Computed values

RPA+ on r²SCAN's orbitals gives vacancy-assisted diffusion of substitutional zinc on calcium sites in fluorite-type calcium fluoride (2- charge state) (remark: this method missed its lab check) a three-dimensional diffusion barrier of 1.83 eV.
r2SCAN predicts that LaAuZn11 [C2/m] has a formation energy from the elements of -0.25 eV per atom.
r²SCAN with the gap of HSE06, with independent particles gives LiGaWMo2O8 [Cm] a thin-film extinction coefficient (k) at λ = 633 nm of 0.00 and a refractive index n of the film at 633 nm of 2.54.
r²SCAN+rVV10 gives IrInH6 [C2] an energy above the ground-state hull of 0.0 meV per atom, a cohesive energy of 3.12 eV per atom, a volumetric mass density of 6.37 g/cm3 and a formation energy with SOC of -0.090 eV per atom.
r2SCAN predicts that Cu3AuS2 [R32] (+4.5% strain along [0001], no Poisson relaxation) has an electron band mass of 0.65 m₀.
r²SCAN with HSE06 band edges gives a film of Bi on 4H-SiC(0001) (remark: this method failed its lab check) an electron Schottky barrier of 1.22 eV and a hole Schottky barrier of 1.91 eV.
r2SCAN gives Y4MgCu3 [Pmmm] an electric field gradient Vzz at Mg of -0.58 ×10²¹ V/m², an EFG asymmetry (Mg) of 0.58, an absolute value of eQV_zz/h at the magnesium nucleus of 2.81 MHz and a highest pure quadrupole resonance frequency of magnesium of 0.797 MHz.
Meep, on r²SCAN+rVV10 gives alpha-LiBi a wire-grid extinction ratio (ER) at λ = 193 nm of 13.3 dB and a pass-axis transmittance of the wire grid at 193 nm of 30 %.
HISS predicts that magnesium telluride (MgTe) [R3m] has a calculated band gap of 3.68 eV. As measured, MgTe (phase not stated) has a band gap of 3.5 eV (approximate).
r²SCAN+rVV10 gives Cmc21 Al4CO4(010) on I-42m Cu2CdGeSe4(001) a work of separation W_sep of 0.463 J/m^2, a minimum distance across the interface d_min of 1.95 Å and an interface dipole (ID) of -0.454 eV.
r2SCAN predicts that La7Ir3 [P6_3mc] has a bulk resistivity times mean free path along the axis where the product is largest of 36.1 ×10⁻¹⁶ Ω m².
r2SCAN gives ThNi2 [P6/mmm] an absolute value of eQV_zz/h at the nickel nucleus of 16.7 MHz and a highest pure quadrupole resonance frequency of nickel of 8.35 MHz.
HSE06+BSE gives SrRhO6I [P312] a first bright exciton energy EX of 2.971 eV.
PBEsol predicts that a (100) slab of potassium hydrogen sulfide (KHS) [Cmcm] (9.3 Å slab) has a surface ionization energy of 4.58 eV.
r²SCAN with HSE06 band edges gives Al on Mg's site in Mg2HfO4 [C2/m] (in the growth that favours it most) (remark: further charges may be stable) a charge-state +1 formation energy (EF at the VB maximum) of -4.23 eV, a charge-state 0 formation energy (EF at the VB maximum) of 0.70 eV and a charge-state -1 formation energy (EF at the VB maximum) of 6.99 eV.
r2SCAN gives magnesium hexafluorostannate (MgSnF6) [R-3] a hole effective mass mh* in the (001) plane of 12 m₀ and a mh* along c of 8.8 m₀.
r2SCAN predicts that a dilute Sn dopant in La5Ru3Al2 [I2_13] (remark: it replaces Al) has an enthalpy of solution at saturation of 0.41 eV and a change in volume on solute incorporation of 7.0 Å³ per solute atom.
r²SCAN+U predicts that hausmannite (trimanganese tetraoxide) has an electric field gradient Vzz at O of -2.90 ×10²¹ V/m², an EFG asymmetry (O) of 0.34, an absolute value of eQV_zz/h at the oxygen nucleus of 1.80 MHz and a highest pure quadrupole resonance frequency of oxygen of 0.527 MHz.
r2SCAN gives Zn3BeSe4 [P-43m] (remark: signs depend on the cell's orientation) an electro-optic coefficient r41 of -1.62 pm/V.
r2SCAN gives MgTi3N [Pm-3m] a plasma energy ħω_p of 3.25 eV, an rms band velocity at the Fermi level of 3.18 ×10⁵ m/s and an interconnect figure of merit ρλ of 14.9 ×10⁻¹⁶ Ω m².
r²SCAN+rVV10 predicts that BaCuPuTe3 [Cmcm] has an avg. Bader charge (Ba) of 1.41 e, an avg. Bader charge (Cu) of 0.16 e, an avg. Bader charge (Pu) of 1.57 e and an avg. Bader charge (Te) of -1.05 e.
r²SCAN+SOC predicts that Ta6MoRh [Cmmm] has a cell volume per atom of 17.0 Å3/atom.
HSE06 predicts that LaMgCrSnO6 [Pc] has a calculated band gap of 4.09 eV.
r²SCAN+rVV10 predicts that a SmRh(111) (Pm-3m)/TlInTe2(100) (I4/mcm) stack has a minimum distance across the interface d_min of 2.64 Å and an interface dipole (ID) of -1.20 eV.
r²SCAN+rVV10 predicts that Ca(N3)2·2H2O [P21/c] has a χ (monolayer) of 0.98 eV, a monolayer thickness excluding van der Waals radii of 4.22 Å, a d_interlayer (bulk) of 5.43 Å and a shortest interlayer contact distance d_min of 1.82 Å.
HSE06 predicts that scheelite-type terbium tantalate (remark: 4f levels left out) has a calculated direct band gap of 6.39 eV. Experimentally, TbTaO4 (C2/c) has a band gap of 4.0 eV (optical transmittance).
PBEsol gives Bi2TaNbO8 [P-1] (2 + 2 superlattice) a calculated band gap of 2.40 eV.
PET-MAD-S 1.6 (machine-learned potential) gives PdPb2 [I4/mcm] (in the unit cell of PdIn2) a lowest optical phonon frequency at Γ (imaginary shown as negative) of 68.38 cm⁻¹.
r2SCAN predicts that PdCuZn6 [C2/m] has a plasma energy ħω_p of 7.49 eV, an rms band velocity at the Fermi level of 11.5 ×10⁵ m/s, an interconnect figure of merit ρλ of 10.3 ×10⁻¹⁶ Ω m², a plasma frequency along the direction where it is lowest of 6.66 eV, a maximum plasma frequency of 8.32 eV and a product of resistivity and electron mean free path along the most favourable axis of 8.75 ×10⁻¹⁶ Ω m².
r²SCAN+rVV10 predicts that PdTeSe3 [P-1] has an electron band mass of 0.34 m₀.
HSE06 predicts that CH3ClN4O4 [P2_1/c] has a calculated direct band gap of 6.27 eV and a calculated band gap with SOC of 6.23 eV.
r²SCAN with spin–orbit coupling predicts that CaCdPb [P-62m] (remark: The undoped crystal's own electrons and holes change the coefficient by 10 μV/K or more up to 10²⁰ per cm³ at 300 K, up to 10²¹ at 600 K and up to 10²¹ at 900 K, and the second set's often at heavier doping and lower temperature too. Those values, of which some even have their sign reversed, hang on the overlap, and on giving electrons and holes the same relaxation time. r2SCAN can close a real gap. HSE06 gives these bands no gap) has an intrinsic Seebeck coefficient at 300 K of -28 μV K⁻¹, an intrinsic Seebeck coefficient at 600 K of -49 μV K⁻¹ and an intrinsic Seebeck coefficient at 900 K of -59 μV K⁻¹.